Simulation summary

CsK3As2O5 [Cm] by DFT (r2SCAN) -> V/N 20.6 Å³/atom
ZrVB4 [Pbam] by DFT (r2SCAN) -> V/N 9.3 Å³/atom
HfNiGa [P-62m] by DFT (r2SCAN) -> V/N 15.2 Å³/atom
BaGa2In2O7 [R32] by SevenNet-l3i5 (machine-learned potential) -> V/N 20.8 Å³/atom
CuAuAl2O4 [P-6m2], 1 + 1 superlattice by WC -> V/N 10.6 Å³/atom
LuYO3 [P63cm] by DFT (r2SCAN) -> V/N 14.4 Å³/atom
Sr2CoRh2 [P-3m1] by DFT (r2SCAN) -> V/N 28.7 Å³/atom
BiAs3Se6 [P21/m] by DFT (PBEsol) -> V/N 24.6 Å³/atom
rubidium tetrachloroferrate(III) [Pnma] by r²SCAN+U+rVV10 -> V/N 29.7 Å³/atom [measured: volume 31.08 Å³/atom (293 K, diffraction)]
C2N2S [Pbca] by PET-OMat-S+D3(BJ) (machine-learned potential) -> V/N 17.1 Å³/atom [measured: volume 18.88 Å³/atom (diffraction)]
Ba5(BO3)3F [Pnma] by SCAN -> V/N 16.1 Å³/atom [measured: volume 16.12 Å³/atom (293 K, diffraction)]
Pd2Pt7 [P-31m] by DFT (r2SCAN) -> V/N 15.2 Å³/atom
K4ThS4 [C2/m] by hybrid DFT (HSE06) -> V/N 33.4 Å³/atom
CrRu2Ir5 [Fmm2] by DFT (r2SCAN) -> V/N 13.8 Å³/atom
B5AlN4P2 [R3], (0001)-plane biaxial strain: +1% by DFT (r2SCAN) -> V/N 9.1 Å³/atom
PdAg6Au [P4/mmm] by DFT (r2SCAN) -> V/N 16.9 Å³/atom